Compound; Space group; Functional; Result; measured
Sc3PtAu2In3; P-62m; DFT-r2SCAN; "shear modulus μ 46.2 GPa; Young's modulus (Y) 121 GPa; ν 0.31; mass per unit volume 9.83 g/cm³; bulk modulus (K) 103 GPa; universal anisotropy factor A_U 1.3"; -
Au3Ba8Rh; C222, No. 21; DFT-r2SCAN; "shear modulus μ 7.7 GPa; Young's modulus (Y) 19.6 GPa; ν 0.27; mass per unit volume 5.16 g/cm³; bulk modulus (K) 13.8 GPa; universal anisotropy factor A_U 0.19"; -
FeO4SnZn; Imma, No. 74; r2SCAN+U; "shear modulus μ 35.1 GPa; Young's modulus (Y) 98.0 GPa; ν 0.40; mass per unit volume 6.13 g/cm³; bulk modulus (K) 158 GPa; universal anisotropy factor A_U 15"; -
Cu4HfSc2Si4; Immm, No. 71; DFT-r2SCAN; "shear modulus μ 93.5 GPa; Young's modulus (Y) 230 GPa; ν 0.23; mass per unit volume 6.52 g/cm³; bulk modulus (K) 141 GPa; universal anisotropy factor A_U 0.11"; -
Cu3Ga; P63/mmc, No. 194; DFT-r2SCAN; "shear modulus μ 51 GPa; Young's modulus (Y) 137 GPa"; -
Hf4V3Mn5; Amm2; DFT-r2SCAN; "shear modulus μ 69.5 GPa; Young's modulus (Y) 172 GPa; ν 0.24; mass per unit volume 10 g/cm³; bulk modulus (K) 110 GPa; universal anisotropy factor A_U 0.30"; -
rhombohedral Sb2Se3; R-3m; r2SCAN+D4; "shear modulus μ 21 GPa; Young's modulus (Y) 51 GPa"; -
C16H10Cl4O6Zn; P-1; r2SCAN+rVV10; "shear modulus μ 6.2 GPa; Young's modulus (Y) 16.4 GPa; ν 0.32; mass per unit volume 1.94 g/cm³; bulk modulus (K) 14.8 GPa; universal anisotropy factor A_U 1.8"; -
O15P5Sn2; Pc, No. 7; DFT-r2SCAN; "shear modulus μ 21.4 GPa; Young's modulus (Y) 54.8 GPa; ν 0.28; mass per unit volume 3.40 g/cm³; bulk modulus (K) 38.2 GPa; universal anisotropy factor A_U 0.92"; -
CoCrGeMn; F-43m, No. 216; DFT-r2SCAN; "shear modulus μ 75.2 GPa; Young's modulus (Y) 188 GPa; ν 0.25; mass per unit volume 7.82 g/cm³; bulk modulus (K) 123 GPa; universal anisotropy factor A_U 1.6"; -
Ga2La2Y; P4/mbm, No. 127; DFT-r2SCAN; "shear modulus μ 29.3 GPa; Young's modulus (Y) 74.4 GPa; ν 0.27; mass per unit volume 5.85 g/cm³; bulk modulus (K) 53.3 GPa; universal anisotropy factor A_U 0.51"; -
Co; Fm-3m; DFT-r2SCAN; "shear modulus μ 107 GPa; Young's modulus (Y) 276 GPa"; "Young's modulus = 199.7 GPa (β (fcc), 298 K); Co (P63/mmc): shear modulus = 76.8 GPa (single crystal, Voigt-Reuss average of measured single-crystal constants)"
HfNi5Sc4; P4/mmm, No. 123; DFT-r2SCAN; "shear modulus μ 51.2 GPa; Young's modulus (Y) 135 GPa; ν 0.32; mass per unit volume 6.90 g/cm³; bulk modulus (K) 123 GPa; universal anisotropy factor A_U 0.00"; -
CoCuGe2Zr2; P21/m, No. 11; DFT-r2SCAN; "shear modulus μ 78 GPa; Young's modulus (Y) 199 GPa"; -
CuNaO2; Pnnm, No. 58; DFT-r2SCAN; "shear modulus μ 39 GPa; Young's modulus (Y) 99 GPa"; -
As3Ca2Pd4; I-4m2, No. 119; DFT-r2SCAN; "shear modulus μ 24.8 GPa; Young's modulus (Y) 68.7 GPa; ν 0.38; mass per unit volume 6.83 g/cm³; bulk modulus (K) 97.6 GPa; universal anisotropy factor A_U 0.27"; -